Compound	Symmetry	System	Functional	Remark	Result	observed
RaPo	No. 225	temperature: 300	Boltzmann equation in PET-MAD, on a structure that the potential relaxed and DFT didn't	-	mean lattice thermal conductivity at 300 K by the Boltzmann equation in a learned potential 4.20 W/(m K); lattice thermal conductivity in its best direction at 300 K by the Boltzmann equation in a learned potential 4.20 W/(m K); lattice thermal conductivity in its worst direction at 300 K by the Boltzmann equation in a learned potential 4.20 W/(m K); ratio of the best direction's lattice thermal conductivity to the worst's at 300 K by the Boltzmann equation in a learned potential 1.00; mean lattice thermal conductivity with one isotope of each element at 300 K by the Boltzmann equation in a learned potential 4.20 W/(m K); mean width of the phonons, as a share of their frequency, at 300 K by the Boltzmann equation in a learned potential 1.30 %	-
C9H10N2S	No. 2	-	r²SCAN+rVV10	-	bulk over shear modulus 3.14; longitudinal sound speed 3.62 km/s; transverse sound speed 1.71 km/s; mean sound speed 1.93 km/s; Debye temperature 275 K; minimum lattice thermal conductivity 0.90 W/(m K)	-
Ga(111)/KNO3(11-20) interface	-	-	r²SCAN+rVV10 with HSE06 band edges	this method failed a lab check: a barrier's change between two metals on one substrate	electron barrier 0.674 eV; hole barrier 4.38 eV	-
PtNi4Co3	No. 38	-	r²SCAN+DMFT at 600 K with a fixed double counting	-	magnetic ions' share of the states at the poorer edge of the gap by DMFT, taken as 0 if there is no gap or a wide band sets it 0.00 %	-
Mg7In2Al2	C2/m	-	r²SCAN	-	permittivity at 633 nm (ε1) -35; permittivity at 633 nm (ε2) 17	-
Sc5Ga	Cmmm	-	r²SCAN	-	plasma frequency 1.41 eV; rms Fermi velocity 1.83 ×10⁵ m/s; resistivity times mean free path 49.8 ×10⁻¹⁶ Ω m²; lowest plasma frequency 1.20 eV; highest plasma frequency 1.52 eV; resistivity times mean free path along best axis 43.4 ×10⁻¹⁶ Ω m²	-
Ag2Au3Al2	C2/m	-	r²SCAN	-	states at the Fermi level per eV per atom of its element (Ag 4d) 0.050; states at the Fermi level per eV per atom of its element (Au 5d) 0.076; states at the Fermi level per eV per atom of its element (Al 3p) 0.39	-
Fm-3m HfN(100) on F-43m GaAs(110)	-	-	r²SCAN+rVV10	this method failed a lab check: work of separation	work of separation 1.66 J/m²	-
TiNaCsO3	No. 63	Cs on the Na site (CsNa)	r²SCAN with HSE06 band edges	-	unpaired electrons (charge +1) 1; unpaired electrons (charge 0) 0.00	-
PuNaKF6	No. 163	-	r²SCAN	-	magnetisation 0.28 T	-
Pd4Pt2Bi	C2/m	-	r²SCAN	-	elastic constant (C44) 37.2 GPa; elastic constant (C55) 30.8 GPa; elastic constant (C66) 56.6 GPa; elastic constant (C15) -29.8 GPa; elastic constant (C25) 8.4 GPa; elastic constant (C35) 11.3 GPa	-
Pb3In3RhNi5	No. 25	-	r²SCAN	-	volume 18.2 Å³/atom	-
ZrTiSn	P31m	-	MVS	-	density of states within about 0.4 eV of the Fermi level 0.623 states/eV per atom	-
AuCu2La3	No. 164	-	r²SCAN	-	permittivity at 633 nm (ε1) -2.0; permittivity at 633 nm (ε2) 16	-
3R-NbS2	-	-	r²SCAN+rVV10	-	bulk over shear modulus 1.65; longitudinal sound speed 4.59 km/s; transverse sound speed 2.65 km/s; mean sound speed 2.95 km/s; Debye temperature 325 K; minimum lattice thermal conductivity 0.75 W/(m K)	Debye temperature = 361 K (3-layer polytype, powder, calorimetric, relaxation calorimetry)
ReCu2Cl6	No. 148	-	r²SCAN+rVV10	-	electron effective mass 2.90 m_e	-
AlNb4C3 MAX phase	-	electrons	HSE06 with spin–orbit coupling	-	Seebeck coefficient at 900 K (doping 1e+18 per cm³) -37 μV/K; Seebeck coefficient at 900 K (doping 1e+19 per cm³) -37 μV/K; Seebeck coefficient at 900 K (doping 1e+20 per cm³) -37 μV/K; Seebeck coefficient at 900 K (doping 1e+21 per cm³) -37 μV/K	-
Tl2Te3	Cc	-	r²SCAN	-	volume 36.5 Å³/atom	volume = 32.91 Å³/atom (diffraction)
Sn3PdBa	No. 107	-	r²SCAN	-	shear modulus 27.4 GPa; Young's modulus 71.5 GPa; Poisson ratio 0.31; density 7.29 g/cm³; hydrostatic bulk modulus 61.5 GPa; universal anisotropy index 0.06	-
Co2IrGeSi2	No. 99	-	PBEsol	-	lowest optical phonon at the zone centre (negative if imaginary) 35.15 cm⁻¹	-
GaNd5Se4	No. 87	(130)-oriented surface	r²SCAN	-	adsorption energy of whole N2 in r2SCAN -0.39 eV	-
Al3Ga4N5P2	No. 8	-	r²SCAN	-	mean distance from P to its 4 nearest neighbours 2.301 Å	-
CrCoLa2O6	No. 148	-	r²SCAN+U	-	elastic constant (C15) 4.0 GPa	-
wurtzite MgTe	-	-	r²SCAN+rVV10	-	volume 33.4 Å³/atom	volume = 32.42 Å³/atom (diffraction)